Simulation summary

| Crystal | Symmetry | System | experiment | Functional | Calculated energy band gap [eV] |
|---|---|---|---|---|---|
| CaNbO₄ | P2₁/c | - | - | HSE | 4.22 |
| orthorhombic La₂Ti₂O₇ | Cmc2₁ | - | La2Ti2O7 (P21): optical gap 4.0 eV | r²SCAN | 3.29 |
| Ba₃Al₂F₁₂ | Pnnm | - | - | HSE | 9.22 |
| MgMn₆Nb₄O₁₈ | P3 | - | - | HSE | 1.26 |
| Cd₂MgSTe₂ | P3m1 | - | - | HISS | 1.65 |
| BaAl(BO₃)F₂ | P6₃/m | - | BaAl(BO3)F2 (P-62c): optical gap 7.52 eV (UV absorption edge) | GW (G0W0@r2SCAN) | 9.94 |
| Ti₂ZrVGe₂ | P4̄m2 | -1.5% biaxial strain in the (001) plane, other dimensions held | - | HSE | 0.00 |
| Ca₃Y₂NpN₆ | C2/m | - | - | HSE | 2.80 |
| HgGaAlTe4 | I-4 | - | - | HSE | 1.85 |
| Na₂GdOsO₆ | C2/m | - | - | r²SCAN | 0.00 |
| Cd₂Ge₃O₈ | C2/m | - | - | HSE | 3.59 |
| Hf₄Si₂CO | P3̄m1 | - | - | r²SCAN | 0.00 |
| KAgCu₂Br₄ | I222 | - | - | evGW0@r2SCAN | 3.44 |
| Cu₂ScAlSe₄ | I4̄2m | +1.5% biaxial strain in the (001) plane, other dimensions held | - | Hartree-Fock | 8.81 |
| SnGe₂N₄ | Imma | +1.5% biaxial strain in the (010) plane, other dimensions held | - | HSE | 1.82 |
| Fr₂Ni₃Te₄(110) surface | Fmmm | 5.7 Å film | - | r2SCAN+rVV10 | 0.00 |